Computed values

cobalt phosphosulphide (space group Pmn2_1) by PBEsol+DMFT → largest lasting moment of a d shell in the paramagnet 0.008 μB, largest instantaneous moment of a d shell 1.303 μB
Fe3NiP2 (space group P-62m), double counting: fixed, bands: r2scan, kelvin: 600 by r2SCAN+DMFT at 600 K with a fixed double counting → magnetic ions' share of the states at the poorer edge of the gap by DMFT, taken as 0 if there is no gap or a wide band sets it 0.00 %, mean lasting moment of the Fe atoms by DMFT 0.86 μB
cadmium(II) selenide (space group Pmmn) by r2SCAN+rVV10 → mean electron mass 0.14 m_e; vs experiment: CdSe (wurtzite, P63mc): electron mass = 0.13 m_e (300 K)
NaNbS2 (space group P-6m2), (0001) plane strained biaxially by -1% by r2SCAN+D3(BJ) → mean electron mass 0.53 m_e
LaGaSe2 (space group P2_1/m) by r2SCAN+rVV10 shifted to the HSE06 gap → calculated onset above band gap 1.15 eV, onset of direct absorption at 10 per μm 1.72 eV, direct absorption at 589 nm 18 per μm, efficiency of an ideal solar cell 0.5 μm thick by direct absorption 3.4 %
Mg3CdTe4 (space group P-4m2) by r2SCAN+rVV10 → bulk modulus 40 GPa
InSnF5 (space group Immm) by DFT-LDA (remark: doubtful: it includes the strain energy of another functional's geometry) → energy of formation -2.39 eV/atom
LiAgZn2F8 (space group Cmmm) by r²SCAN → mean electron mass 4.60 m_e
MnAgZn (space group P4/nmm) by r²SCAN → interband ε2 (0.5 eV) 105, interband ε2 (0.75 eV) 75, interband ε2 (1 eV) 38, interband ε2 (1.25 eV) 24, interband ε2 (1.5 eV) 15, interband ε2 (2 eV) 12
hexagonal MoSe2 (0001)/orthorhombic Ag2SeO4 (001) interface by r2SCAN+rVV10 → work of separation 0.426 J/m², shortest distance across 3.01 Å, interface dipole -0.778 eV
V4Nb (space group R-3m), pressure: 12 GPa by HSE (remark: without LO-TO splitting) → top optical phonon 258 cm-1
Ti2WMoS8 (space group Imm2), neutral V_S (site 1 of 4), 24 atoms/cell by optB88-vdW (remark: doubtful: the average over energy may be far from the value at the Fermi level itself, and can even change the other way) → density of states within about 0.4 eV of the Fermi level 0.371 states/eV per atom
Mg3ZnO4 (space group Pm-3m), Cl_O, crystallographic site 3d, (x, y, z) = (0.5, 0, 0) by r2SCAN with HSE06 band edges → transition level above valence band (+1/0) 4.17 eV, transition level below conduction band (+1/0) 0.03 eV
MnNi6Cu (space group P4/mmm) by HSE → density of states within about 0.2 eV of the Fermi level 0.470 states/eV per atom, spin polarisation near the Fermi level -44.32 %, largest spin moment on one atom 3.986 μB
copper(II) cyanamide (space group Cmcm) by r²SCAN → net moment 0.00 μB/atom
zircon-type terbium orthovanadate by optB86b-vdW → bulk modulus 138 GPa; vs experiment: bulk modulus = 122 GPa (zircon, powder, 300 K, high-pressure synchrotron XRD)